crystal & space group & system & functional & remark & result & measured \\
\hline
Ba5 Ga6 O14 & Cmc2$_1$ & - & r²SCAN & - & α$_e$ 2.06; polaron binding energy for electrons 107 meV; polaron mass for electrons 0.57 mₑ; α$_h$ 8.91; effective longitudinal optical phonon frequency 50 meV & - \\
Bi1 S3 Sc1 & R3c & - & r²SCAN & - & electronic dielectric permittivity ε$_{el}$ (r2SCAN meta-GGA) 9.36 & - \\
C2 N6 Nb3 Ti5 & Pm & neutral C-site vacancy (next to 4 Nb and 2 Ti), 32-site supercell & TASK & - & N(E) within ~0.4 eV of E$_F$ 0.383 states/eV per atom & - \\
zircon-type GdVO$_4$ & - & +1.5% biaxial strain parallel to (100) & HSE06+BSE & doubtful & binding energy of the lowest zero-momentum exciton 1.397 eV; energy of the lowest optically active exciton 3.804 eV; BSE refractive index at 589 nm 2.147 & - \\
BaCaAu4Sn2 & R-3m & - & r²SCAN & - & interband contribution to ε$_2$ at 0.5 eV 116; interband contribution to ε$_2$ at 0.75 eV 78; interband contribution to ε$_2$ at 1 eV 48; interband contribution to ε$_2$ at 1.25 eV 31; interband contribution to ε$_2$ at 1.5 eV 21; interband contribution to ε$_2$ at 2 eV 13 & - \\
YCo9Si4 & I4/mcm & (100) surface & r²SCAN & - & work function Φ 3.94 eV & - \\
Mg1 Nb2 O6 & C2 & - & PBEsol & - & theoretical band gap 3.91 eV & Mg1 Nb2 O6 (Pbcn): optical gap = 4.2 eV (single crystal, 15 K, optical absorption edge) \\
Sr2Pt2Sb & Immm & - & r2SCAN+rVV10 & - & plasma frequency 3.61 eV; root mean square (RMS) electron velocity on the Fermi surface 8.41 ×10⁵ m/s; figure of merit ρ$_{0λ}$ 33.5 ×10⁻¹⁶ Ω m²; minimum plasma frequency 0.87 eV; ω$_p$,max 6.00 eV; ρλ product along the best axis 12.5 ×10⁻¹⁶ Ω m² & - \\
2H-MoTe2 & P63/mmc & +4.5% shear strain between [1-100] and [0001] & TASK & - & theoretical band gap 1.08 eV & MoTe2 (P63/mmc): band gap = 1.04 eV (unstrained, layered flake in photodetector) \\
Ca1 Cl6 Co1 Cs2 & Fm$\bar{3}$m & - & r2SCAN+U+rVV10 & - & electron DOS mass m$_{de}$ 11 mₑ; effective density of states at the conduction band edge at 300 K 8.9e+20 cm⁻³; energy of the next same-spin conduction band above the lowest conduction band 0.62 eV; m$_h$ 4.6 mₑ; density of states effective mass of holes 10 mₑ; N$_v$ at 300 K 8.1e+20 cm⁻³ & - \\
chalcopyrite ZnSnN2 & I-42d & (110) surface, ending in ZnSnN2 over ZnSnN2, from the bulk band edges & r²SCAN & - & CBM depth below vacuum 5.26 eV & - \\
Ba1 F5 Ga1 & P2$_1$2$_1$2$_1$ & substitutional Zn impurity at the Ga site & r2SCAN with HSE06 band edges & further charges may be stable; Its formation energy is below zero at every Fermi level, so either the crystal takes up this defect in bulk, or a competing phase that would limit it isn't listed & number of unpaired electrons per defect of charge 0 1; number of unpaired electrons per defect of charge -1 0.00 & - \\
Au1 Pt1 Sr2 & P4/mmm & - & PBEsol & - & average volume per atom 25.1 A^3/atom & - \\
beta-K2SO4-type Ba$_2$SiO$_4$ & - & electrons in the conduction band & r2SCAN with spin–orbit coupling & - & Seebeck coefficient S at T = 600 K and doping concentration 1e+18 cm⁻³ -553 μV K⁻¹; Seebeck coefficient S at T = 600 K and doping concentration 1e+19 cm⁻³ -357 μV K⁻¹; Seebeck coefficient S at T = 600 K and doping concentration 1e+20 cm⁻³ -179 μV K⁻¹; Seebeck coefficient S at T = 600 K and doping concentration 1e+21 cm⁻³ -100 μV K⁻¹ & - \\
Ca1 H8 Li2 Ni1 & P$\bar{3}$m1 & - & r²SCAN & - & NN Ni–H separation 1.48 Å; NN Li–H separation 1.82 Å; NN Ca–H separation 2.53 Å & - \\
CaMgAuIn & Cmc21 & - & r²SCAN & - & absorption cross section per unit volume of a small sphere in water from 400 to 700 nm 16 μm²/μm³; absorption cross section per unit volume of a small sphere in water from 700 to 1350 nm 6.0 μm²/μm³ & - \\